Calculated properties

rock-salt ZnO (Fm-3m), -0.5% uniaxial strain along [111]
functional: PBEsol+D4
remark: without LO-TO splitting
top zone-centre optical mode: 245 cm^-1
experimental value: unstrained ZnO (P63mc): highest zone-centre phonon 551.7 cm⁻¹ (single crystal, 10 K, inelastic neutron scattering)

AgTa2O6 (P4/mmm)
functional: r²SCAN
Ag 4d projected DOS at the Fermi level (states/eV per Ag atom): 0.86
Ta 5d projected DOS at the Fermi level (states/eV per Ta atom): 0.028
O 2p projected DOS at the Fermi level (states/eV per O atom): 0.60

intermetallic ScZr₂Sn (Cmcm)
functional: r²SCAN
ε″ (interband, 3 eV): 12
ε″ (interband, 5 eV): 8.7

scandium iron carbide ScFeC₂ (P4/nmm), (1 0 0) facet, 8.3 Å film
functional: PBEsol
magnetic moment: 0.24 μB/atom